## orthorhombic MgScCrS4 (Imma, no. 74)
r2SCAN results
mean Bader basin volume (Mg): 6.5 Å³
mean Bader basin volume (Sc): 9.9 Å³
mean Bader basin volume (Cr): 10.0 Å³
mean Bader basin volume (S): 28.8 Å³

## Er5Pt3 (P63/mcm)
r2SCAN results
plasma frequency: 2.69 eV
rms Fermi velocity: 2.74 ×10⁵ m/s
resistivity times mean free path: 19.7 ×10⁻¹⁶ Ω m²
lowest plasma frequency: 2.23 eV
highest plasma frequency: 3.42 eV
resistivity times mean free path along best axis: 12.6 ×10⁻¹⁶ Ω m²

## monoclinic TiGe2 (P2_1/m, no. 11)
r2SCAN results
volume: 16.1 Å³ per atom
expt.: TiGe2 (Fddd): volume = 15.97 Å³/atom (diffraction)

## zircon-type ZrSiO4, nearest-neighbor F_O–La_Zr pair
r2SCAN results
remark: F_O–La_Zr(-2) has rearranged away from the named sites; the host may rearrange around F_O–La_Zr(-2); the host may rearrange around F_O(-1)
binding energy (positive if they attract) (F_O(-1) + La_Zr(-1) → F_O–La_Zr(-2)): 0.04 eV

## interface of InAs1−xPx (x = 0.6875) with InxGa1−xP (x = 0.875) grown on InP(110)
HSE06 + spin-orbit coupling results
electron barrier from the first layer into the second: 0.065 eV
hole barrier from the first layer into the second: 0.205 eV
calculated first layer's gap: 1.043 eV
calculated second layer's gap: 1.314 eV

## monoclinic Sr2GaGeAs (P2_1/m, no. 11)
r2SCAN+rVV10 results
quadrupole coupling size (Ge): 14.6 MHz
highest NQR line (Ge): 2.23 MHz
field gradient Vzz (As): -13.2 ×10²¹ V/m²
field gradient's asymmetry (As): 0.91
quadrupole coupling size (As): 99.4 MHz
highest NQR line (As): 56.2 MHz

## orthorhombic Rb5AsS4F2 (Amm2, no. 38)
r2SCAN+rVV10 shifted to the HSE06 gap results
refractive index at 589 nm (along a): 1.79
refractive index at 589 nm (along b): 1.78
refractive index at 589 nm (along c): 1.79

## Sc2WRu5Si2 (P4/mbm)
r2SCAN results
remark: metallic, and in good metals electrons carry most of the heat
bulk over shear modulus: 1.91
longitudinal sound speed: 6.48 km/s
transverse sound speed: 3.60 km/s
mean sound speed: 4.01 km/s
Debye temperature: 483 K
minimum lattice thermal conductivity: 1.2 W/(m K)

## La6RuRhIn2 (R-3)
r2SCAN results
quadrupole coupling size (Ru): 10.2 MHz
highest NQR line (Ru): 3.07 MHz
field gradient Vzz (Rh): 0.91 ×10²¹ V/m²
field gradient's asymmetry (Rh): 0.00
field gradient Vzz (In): -2.44 ×10²¹ V/m²
field gradient's asymmetry (In): 0.00

## TiCoNiSn (F-43m)
r2SCAN results
interband ε2 (3 eV): 21
interband ε2 (5 eV): 8.8

## tetragonal ordered Zr1.5Ti0.5Rh (P4mm, no. 99)
r2SCAN results
bulk modulus: 147 GPa

## triclinic SbBr3 (P-1, no. 2)
r2SCAN+D3(BJ) results
volume: 36.1 Å³ per atom
expt.: SbBr3 (P212121): volume = 34.39 Å³/atom (diffraction)